## sodium yttrium sulfide (R-3m, rhombohedral)
DFT-PBEsol results
shear modulus (Hill average): 31.97 GPa
Young's modulus (Hill average): 78.76 GPa
elastic constant C11: 111.5 GPa
elastic constant C12: 29.22 GPa
elastic constant C13: 25.54 GPa

## Al2AgCo (Fm-3m, cubic)
PET-OMat-S (machine-learned potential) results
shear modulus (Hill average): 39.71 GPa
Young's modulus (Hill average): 108.0 GPa
elastic constant C11: 151.4 GPa
elastic constant C12: 118.0 GPa
elastic constant C44: 70.00 GPa
Poisson's ratio (Hill average): 0.360

## zinc-blende ZnS (F-43m, cubic)
DFT (LDA) results
shear modulus (Hill average): 36.99 GPa
Young's modulus (Hill average): 97.28 GPa
elastic constant C11: 117.4 GPa
elastic constant C12: 72.68 GPa
elastic constant C44: 51.83 GPa
lab value: shear modulus = 31.5 GPa (sphalerite, 298 K, isotropic average), Young's modulus = 74 GPa (polycrystal, standard CVD), C11 = 107.9 GPa (cubic, single crystal, 298 K), C12 = 65 GPa (sphalerite, single crystal, 298 K), C44 = 44.3 GPa (zincblende, single crystal, 298 K)

## AgK3Br4 (Pm-3m, cubic)
PET-OMAD-S (machine-learned potential) results
shear modulus (Hill average): 8.45 GPa
Young's modulus (Hill average): 21.76 GPa
highest zone-centre vibration of the computed cell: 155.1 cm⁻¹
Poisson's ratio (Hill average): 0.288
longitudinal speed of sound in a polycrystal: 2.800 km/s
transverse speed of sound in a polycrystal: 1.528 km/s

## ordered GaP0.875Sb0.125 (Cm, monoclinic)
PET-OMat-S (machine-learned potential) results
shear modulus (Hill average): 43.80 GPa
Young's modulus (Hill average): 108.3 GPa

## layered RhLiO2
DFT-PBEsol results
shear modulus (Hill average): 51.03 GPa
Young's modulus (Hill average): 135.5 GPa
elastic constant C11: 259.3 GPa
elastic constant C12: 122.2 GPa
elastic constant C13: 76.06 GPa

## ordered Sc0.25Al0.5Ga0.25N (R-3m, rhombohedral)
DFT-PBEsol results
shear modulus (Hill average): 168.8 GPa
Young's modulus (Hill average): 409.6 GPa
elastic constant C11: 499.4 GPa
elastic constant C12: 125.8 GPa
elastic constant C13: 85.93 GPa

## rock-salt lead sulfide, 2 GPa
DFT-PBEsol results
shear modulus (Hill average): 34.39 GPa
Young's modulus (Hill average): 88.34 GPa
elastic constant C11: 170.5 GPa
elastic constant C12: 17.27 GPa
elastic constant C44: 18.76 GPa
Poisson's ratio (Hill average): 0.285
lab value: PbS (Fm-3m) at ambient pressure: Poisson's ratio = 0.267 (isotropic-solid value); PbS (cubic, Fm-3m) at ambient pressure: C44 = 24.8 GPa; PbS (galena, Fm-3m) at ambient pressure: shear modulus = 32.6 GPa (isotropic mean value for mineral), C12 = 29.8 GPa (single crystal, 298 K); PbS (rock salt, Fm-3m) at ambient pressure: Young's modulus = 70.2 GPa (ultrasonic sound velocity), C11 = 127 GPa (300 K)

## AlIn2N3 (P3m1, trigonal)
DFT-PBEsol results
shear modulus (Hill average): 64.08 GPa
Young's modulus (Hill average): 168.6 GPa
elastic constant C11: 251.2 GPa
elastic constant C12: 102.2 GPa
elastic constant C13: 88.95 GPa

## BN (F-43m)
MACE-MPA-0 (machine-learned potential) results
shear modulus (Hill average): 307.0 GPa
Young's modulus (Hill average): 713.0 GPa
elastic constant C11: 682.0 GPa
elastic constant C12: 184.8 GPa
elastic constant C44: 353.6 GPa
Poisson's ratio (Hill average): 0.161
lab value: shear modulus = 409 GPa (cubic, isotropic average), Young's modulus = 900 GPa (cubic, polycrystal, sintered), C11 = 820 GPa, C12 = 190 GPa, C44 = 480 GPa, Poisson's ratio = 0.12 (cubic)

## zinc-blende beryllium sulfide
PET-OMAD-S (machine-learned potential) results
shear modulus (Hill average): 62.56 GPa
Young's modulus (Hill average): 153.2 GPa
elastic constant C11: 151.3 GPa
elastic constant C12: 63.28 GPa
elastic constant C44: 79.15 GPa
Poisson's ratio (Hill average): 0.224

## strontium (Fm-3m, cubic)
DFT-PBEsol results
shear modulus (Hill average): 6.59 GPa
Young's modulus (Hill average): 16.82 GPa
elastic constant C11: 15.79 GPa
elastic constant C12: 10.87 GPa
elastic constant C44: 12.43 GPa
highest zone-centre vibration of the computed cell: 108.8 cm⁻¹
lab value: shear modulus = 6.03 GPa, Young's modulus = 15.7 GPa (α (A1), 298 K), C11 = 17 GPa (from measured phonon spectra), C12 = 9.9 GPa (single crystal, 298 K), C44 = 9.9 GPa (from measured phonon spectra)

## wurtzite mercury sulfide
DFT (LDA) results
shear modulus (Hill average): 15.80 GPa
Young's modulus (Hill average): 43.94 GPa
energy relative to the zinc blende structure: 3.09 meV/atom
Poisson's ratio (Hill average): 0.391
longitudinal speed of sound in a polycrystal: 3.353 km/s
transverse speed of sound in a polycrystal: 1.420 km/s
lab value: HgS (cinnabar, P3121): longitudinal speed of sound = 2.4 km/s, transverse speed of sound = 1.27 km/s

## Ni3RuSi8 (Cmmm, orthorhombic)
SevenNet-0 (machine-learned potential) results
shear modulus (Hill average): 14.78 GPa
Young's modulus (Hill average): 42.81 GPa
Poisson's ratio (Hill average): 0.449
longitudinal speed of sound in a polycrystal: 5.604 km/s
transverse speed of sound in a polycrystal: 1.713 km/s
elastic Debye temperature: 242.3 K

## NiCo4Si10 (I4/mmm, tetragonal)
PET-OMat-S (machine-learned potential) results
shear modulus (Hill average): 65.84 GPa
Young's modulus (Hill average): 174.5 GPa
elastic constant C11: 259.7 GPa
elastic constant C12: 105.3 GPa
elastic constant C13: 134.7 GPa
elastic constant C33: 225.4 GPa

## matlockite-type BaFI (P4/nmm, tetragonal)
PET-OMAD-S (machine-learned potential) results
shear modulus (Hill average): 12.74 GPa
Young's modulus (Hill average): 33.36 GPa
elastic constant C11: 48.61 GPa
elastic constant C12: 21.20 GPa
elastic constant C13: 25.86 GPa
elastic constant C33: 29.11 GPa
lab value: C11 = 55.8 GPa (sound velocities), C33 = 31.9 GPa (sound velocities)

## B1 lanthanum monosulfide
PET-OMAD-S (machine-learned potential) results
shear modulus (Hill average): 29.41 GPa
Young's modulus (Hill average): 80.47 GPa
elastic constant C11: 200.2 GPa
elastic constant C12: 52.56 GPa
elastic constant C44: 14.08 GPa
Poisson's ratio (Hill average): 0.368

## MoTi (Pm-3m, cubic)
PET-OMAD-S (machine-learned potential) results
shear modulus (Hill average): 17.51 GPa
Young's modulus (Hill average): 50.69 GPa
elastic constant C11: 211.4 GPa
elastic constant C12: 135.7 GPa
elastic constant C44: 9.84 GPa
Poisson's ratio (Hill average): 0.448

## ordered K0.5Na1.5O (Pn-3m, cubic)
DFT-PBEsol results
shear modulus (Hill average): 14.07 GPa
Young's modulus (Hill average): 37.96 GPa
highest zone-centre vibration of the computed cell: 410.6 cm⁻¹
energy of mixing from Na2O and K2O in the Fm-3m structure: 71.17 meV/atom
Poisson's ratio (Hill average): 0.349
longitudinal speed of sound in a polycrystal: 5.041 km/s

## Ti2CuAg (P3m1, trigonal)
SevenNet-0 (machine-learned potential) results
shear modulus (Hill average): 17.05 GPa
Young's modulus (Hill average): 48.62 GPa
elastic constant C11: 112.1 GPa
elastic constant C12: 96.57 GPa
elastic constant C13: 103.2 GPa
elastic constant C33: 193.9 GPa

## ordered TaGe0.5Si1.5 (P4mm, tetragonal)
PET-MAD-S 1.6 (machine-learned potential) results
shear modulus (Hill average): 129.2 GPa
Young's modulus (Hill average): 302.3 GPa
elastic constant C11: 250.6 GPa
elastic constant C12: 104.0 GPa
elastic constant C13: 81.26 GPa
elastic constant C33: 349.6 GPa

## ordered Sc0.5In0.5N (P3m1, trigonal)
DFT-PBE results
shear modulus (Hill average): 47.92 GPa
Young's modulus (Hill average): 128.0 GPa
elastic constant C11: 211.4 GPa
elastic constant C12: 109.9 GPa
elastic constant C13: 93.99 GPa

## ordered Sc0.5Ga0.5N (Cm, monoclinic)
DFT-PBEsol results
shear modulus (Hill average): 62.11 GPa
Young's modulus (Hill average): 164.3 GPa
highest zone-centre vibration of the computed cell: 695.6 cm⁻¹
Poisson's ratio (Hill average): 0.323
longitudinal speed of sound in a polycrystal: 7.044 km/s
transverse speed of sound in a polycrystal: 3.601 km/s

## B3As2Bi (P3m1)
DFT-PBEsol results
shear modulus (Hill average): 95.80 GPa
Young's modulus (Hill average): 224.7 GPa
elastic constant C11: 250.5 GPa
elastic constant C12: 49.41 GPa
elastic constant C13: 37.67 GPa